DFT results

CdMg2O3 in P-3m1 was studied in PBEsol, where its net magnetic moment μ equals 0.00 μB per atom.

Ti2Yb2O7 in Fd-3m was studied in revPBE, where its net magnetic moment μ equals 0.18 μB per atom.

RhIrMn3Te8 in Cm (at a pressure of 4 GPa) was studied in PBEsol, where its net magnetic moment μ equals 0.50 μB per atom.

full-Heusler GaMnCo2 ((111)-plane biaxial strain: +1%) was studied in N12, where its net magnetic moment μ equals 1.02 μB per atom. Experimentally, unstrained GaMnCo2 (L21 full Heusler (Cu2MnAl type), Fm-3m) has a saturation moment per atom of 1.012 μB (magnetometry).

Within r²SCAN+U, Ti2V4O9 in P-3c1 is found to have a net magnetic moment μ of 0.00 μB per atom.

Within r2SCAN, Ni8Mn7TaSb8 in F-43m is found to have a net magnetic moment μ of 1.25 μB per atom.

Within r2SCAN, In5CrMg in P4/mmm is found to have a net magnetic moment μ of 0.54 μB per atom.

Within r²SCAN+rVV10, AlCo3Mn2 in Cmmm (+2.25% biaxial (100) strain at constant perpendicular cell length) is found to have a net magnetic moment μ of 1.35 μB per atom.